Calculated properties

DFT-HSE06 run on strontium hafnium sulfide SrHfS4 (space group P21) finished: computed least direct gap = 2.31 eV
rVV10 run on HfSn2S3Se3 (space group R3), with the lattice vectors of TiSn2S3Se3 finished: lowest optical phonon at the zone centre (negative if imaginary) = 53.81 cm⁻¹
DFT-r2SCAN run on Ti5WMn6 intermetallic (space group Cmmm) finished: log moment slope with log volume = 5.37, hydrostatic bulk modulus = 158 GPa
r²SCAN+rVV10 run on Ba4SiAs4 (space group P-43n), T = 600 K finished: cubic forces at classical thermal displacements percent of harmonic = 29, four phonon percent of heat carrying phonons scattering = 5, tunnelling percent of conductivity = 33
r²SCANh run on Al2SbP (space group I-42d) finished: electronic permittivity = 8.67, lowest optical vibration at Γ = 93 cm⁻¹, highest vibration at Γ, with the longitudinal shift = 454 cm⁻¹
HSEsol run on D022 NbGa3, uniaxial strain ε = -0.8% along [001] finished: volume = 15.2 Å³ per atom [measured: unstrained NbGa3 (I4/mmm): volume = 15.65 Å³/atom (293 K, diffraction)]
DFT-r2SCAN run on V3Ni5 intermetallic (space group Cmmm) finished: nearest neighbours (V–Ni) = 2.47 Å, nearest neighbours (Ni–Ni) = 2.50 Å
r²SCAN+rVV10 run on strontium iodide SrI2 (space group Pbca), (211) facet finished: surface energy = 0.27 J/m²